Simulation summary

In the lab, YS (Fm-3m) shows a shear modulus of 48.88 GPa (NaCl type, polycrystal), a Young's modulus of 125.5 GPa (single crystal, isotropic average of ultrasonic single-crystal elastic constants), a C11 of 250 GPa and a C12 of 20 GPa. When rock-salt YS (Fm-3m) is calculated with DFT-PBEsol, the N(E) within ~0.2 eV of EF is 0.436 states/eV per atom, the avg. Fermi velocity vF is 9.030 10⁵ m/s, the G_Hill is 49.67 GPa, the E_Hill is 128.6 GPa, the elastic constant C11 is 263.3 GPa and the elastic constant C12 is 24.52 GPa.

When CrP (I41md) is calculated with DFT (LDA), the N(E) within ~0.2 eV of EF is 0.970 states/eV per atom and the avg. Fermi velocity vF is 2.279 10⁵ m/s.

We ran MS-PBEl on Zr2MoAu (P4/mmm) (+0.75% shear strain between [100] and [001]) and found that its N(E) within ~0.2 eV of EF is 0.778 states/eV per atom, its avg. Fermi velocity vF is 4.015 10⁵ m/s, its total energy per atom referenced to zero strain is 0.107 meV atom⁻¹ and its σ_shear is 0.254 GPa.

When Lu3HfPd4 (Cm) (uniaxial strain ε = -0.8% along [001]) is calculated with MGGAC, the N(E) within ~0.2 eV of EF is 0.538 states/eV per atom.